We ran self-consistent phonons (a learned potential corrected by r2SCAN+rVV10, on DFT's structure as the potential relaxed it when warm) on Si2ON2 (Cmc21) (temperature: 300) and found that its static ω_min in the supercell (SCPH, r2SCAN-corrected ML potential, T = 300 K) is 72 cm-1, its static frequency of the softest cell-doubling mode at room temperature (SCPH, r2SCAN-corrected potential) is 84 cm-1, its static frequency of the lowest-lying zone-centre optic mode at room temperature by SCPH with an interatomic potential corrected to the r2SCAN level is 185 cm-1, its static frequency of the softest zone-centre optic mode, when that mode is polar, from SCPH at room temperature using an r²SCAN-corrected interatomic potential is 185 cm-1, its anharmonicity score σ^A with quantum zero-point fluctuations at room temperature from SCPH using an r2SCAN-corrected machine-learned potential is 0.17 and its volume at room temperature from SCPH with an r2SCAN-corrected machine-learned potential is 11.86 A^3/atom. As measured, it has a volume of 11.76 Å³/atom (diffraction). When ternary skutterudite Ge3Ir2Se3 (R-3) (temperature: 300) is calculated with self-consistent phonons (a learned potential corrected by r2SCAN+rVV10, on DFT's structure as the potential relaxed it when warm), the static ω_min in the supercell (SCPH, r2SCAN-corrected ML potential, T = 300 K) is 50 cm-1, the static frequency of the softest cell-doubling mode at room temperature (SCPH, r2SCAN-corrected potential) is 50 cm-1, the static frequency of the lowest-lying zone-centre optic mode at room temperature by SCPH with an interatomic potential corrected to the r2SCAN level is 72 cm-1, the lattice anharmonicity σ at room temperature calculated by SCPH with an r2SCAN+rVV10-corrected machine-learning force field is 0.16, the volume at room temperature from SCPH with an r2SCAN-corrected machine-learned potential is 19.88 A^3/atom and the SCPH phonon free energy at room temperature using a machine-learned potential corrected to r2SCAN is -12.4 meV per atom.